First-principles data

According to r2SCAN with HSE06 band edges, Mo on As's site in Li4InAsO6 [C2] (in the growth that favours it most) (remark: further charges may be stable) has a formation energy at the VBM for charge state +1 of -2.68 eV, a formation energy at the VBM for charge state 0 of 0.22 eV and a formation energy at the VBM for charge state -1 of 3.85 eV.

At the r2SCAN+rVV10 level, tetragonal NbPd3 (101) on rhombohedral RbYS2 (10-14) shows a minimum atom–atom distance between film and substrate of 2.53 Å and an interface dipole of 1.29 eV.

At the r2SCAN + spin-orbit coupling level, triclinic C7H13CoN12 [#2] shows an energy separation of the spin-split valence bands of 0.00 meV, a spin-splitting parameter α of the valence band of 0.00 eV Å, an energy separation of the spin-split conduction bands of 0.00 meV and a linear spin-splitting coefficient of the conduction band of 0.00 eV Å.

At the GGA-PBEsol level, Heusler SnCo2Hf shows a lowest ω_opt(Γ) (< 0 if imaginary) of 169.5 cm-1.

According to r2SCAN+U, rhombohedral Na4GaCr3O8 (sodium gallium chromium oxide) [#166] has a ΔE_hull of 6 meV per atom and a density ρ of 4.54 g cm⁻³.

According to r2SCAN+rVV10, a-La0.59Hf0.41Ox (remark: a learned potential made the glass) has a k_min(300 K) in the Cahill-Pohl model of 0.73 W/(m·K), a κ_min (Cahill-Pohl, high-T limit) of 0.79 W/(m·K), a longitudinal speed of sound of 4.35 km s⁻¹ and a transverse speed of sound of 2.17 km s⁻¹.

At the r²SCAN level, cubic AlBa2SbO6 [#225] (temperature: 600 K) shows a 100 × F_cubic/F_harmonic at classical thermal displacements of 20, a four-phonon scattering as a percentage of all scattering of heat-carrying phonons of 10 and a percentage of κ_lat carried by phonon coherences of 13.

According to r2SCAN with HSE06 band edges, a F monovacancy in trigonal AgZnAlF6 (silver zinc aluminum fluoride) [#163] (under the most favorable growth conditions for the defect) has a midgap formation energy of 2.41 eV.

At the r²SCAN level, NaMgPdCl6 [C2/c] shows a magnetization of 0.055 T.

At the r2SCAN+U level, orthorhombic CuGaCrO4 (copper gallium chromium oxide) [#20] shows a Cu-site V_zz of -21.5 ×10²¹ V/m², a η_Q(Cu) of 0.46, a modulus of the copper nuclear quadrupole coupling e²Qq/h of 114 MHz, a max. NQR freq. (Cu) of 59.1 MHz, a Cr-site V_zz of 2.69 ×10²¹ V/m² and a η_Q(Cr) of 0.30.

According to HSE06, a Ge substitutional on B in monoclinic AgBO2 [#9] (remark: further charges may be stable) has a transition level ε(0/-) measured from the VBM of 0.90 eV and a transition level ε(0/-) measured down from the CBM of 1.87 eV.

According to rev-vdW-DF2, A15 IrV3 has an atomic volume of 13.4 Å3/atom. Measurements on IrV3 (Pm-3n) find a volume of 13.70 Å³/atom (diffraction).